Computed values

Task: estimate the r2SCAN result for Ti2Ga5Ge (Cmmm, #65).
Answer: theoretical density 6.95 g/cm3, energy above the convex hull of competing phases 25 meV/atom, energy of cohesion 3.79 eV atom⁻¹ and density of states at the Fermi energy 0.23 per eV per atom

Q: What does r2SCAN give for Sr2BeSi2O7 (P-421m, #113)?
A: The Si–O nearest-neighbor distance is 1.60 Å, the Be–O nearest-neighbor distance is 1.68 Å and the Sr–O nearest-neighbor distance is 2.44 Å.

Q: What does rVV10 give for BeC2 (P42/mnm)?
A: The largest normal-mode wavenumber at the simulation cell's Brillouin-zone center is 1945 cm^-1.

Q: What does r2SCAN+rVV10 shifted to the HSE06 gap give for K2ReBr6 (potassium hexabromorhenate) (C2/m, #12)?
A: The zero-frequency electronic refractive index is 1.99, the ε_inf is 3.95, the n at 589 nm is 2.09, the double refraction at long wavelengths is 0.013, the double refraction for 589 nm light is 0.027 and the Abbe coefficient is 11.

Task: estimate the r2SCAN+rVV10 result for a SiC (100) (F-43m)/cubic SrTiO3 (100) stack, lattice match 2.
Answer: shortest distance across the interface 1.66 Å

Q: What does HSE06 give for clinopyroxene-type lithium metavanadate?
A: The theoretical direct gap Eg^dir is 4.76 eV.
Experiment gives LiVO3 (C2/c) a band gap of 3.1 eV (powder, 295 K, diffuse reflectance).

Q: What does MACE-MPA-0 (machine-learned potential) give for HfPt3B (Pm-3m) (on the lattice of HfRh3B) (remark: without LO-TO splitting)?
A: The highest Γ-point phonon frequency is 649 cm^-1.

Task: estimate the r2SCAN result for Mn2AuC (P63/mmc, #194).
Answer: theoretical band gap 0.00 eV

Q: What does r2SCAN give for HgCdO2 (C2/m, #12) (300 K)?
A: The median velocity of phonons carrying heat along the worst-conducting direction is 1.3 km s⁻¹ and the median phonon lifetime (heat-carrying modes, minimum-κ direction) is 25 ps.

Task: estimate the r2SCAN result for Cr2Mn3Ga (P-3m1, #164).
Answer: atomic volume 14.3 Å³ per atom

Q: What does r2SCAN+rVV10 give for Ra2Cu2PuSe5 (C2/m)?
A: The Cu–Se nearest-neighbor distance is 2.43 Å, the Pu–Se nearest-neighbor distance is 2.82 Å and the Ra–Se nearest-neighbor distance is 3.25 Å.

Q: What does r2SCAN+rVV10 and r2SCAN give for Ba4Si2Te5Se3 (P1, #1)?
A: The frequency of the most intense Raman mode is 177 cm^-1, the strongest Raman peak area as % of total spectral area is 25, the Raman efficiency of the strongest peak is 1200 ×10⁻⁹ per cm per sr, the Raman scattering efficiency dS/dΩ summed over all modes is 4900 ×10⁻⁹ per cm per sr and the average ion-clamped dielectric constant is 5.97.

Task: estimate the HSE06 result for SnO (tin monoxide) (Pbcm, #57).
Answer: ε_inf 6.58, refractive index n 2.56, linear birefringence 0.159, optical reflectivity at photon energies below Eg 0.193 and αel 5.50 Å³ per formula unit
Experiment gives SnO (P4/nmm) a refractive index of 2.78 (at 589 nm).

Task: estimate the r2SCAN+rVV10 result for C5H6N4O3 (P21/c).
Answer: ΔEf -0.34 eV atom⁻¹

Task: estimate the r2SCAN result for Ti6C3ON2 (C2/m, #12).
Answer: elastic stiffness constant C44 204 GPa, elastic stiffness constant C55 188 GPa, elastic stiffness constant C66 183 GPa, elastic stiffness constant C15 9.0 GPa, elastic stiffness constant C25 -2.9 GPa and elastic stiffness constant C35 -4.0 GPa

Task: estimate the r2SCAN result for Mg5In2Ga2 (Cmce, #64).
Answer: EFG Vzz (In) -9.12 ×10²¹ V/m², asymmetry parameter η of the In EFG tensor 0.60, unsigned quadrupole coupling constant (QCC) of In 170 MHz, highest In NQR frequency 27.5 MHz, EFG Vzz (Ga) 1.36 ×10²¹ V/m² and asymmetry parameter η of the Ga EFG tensor 0.28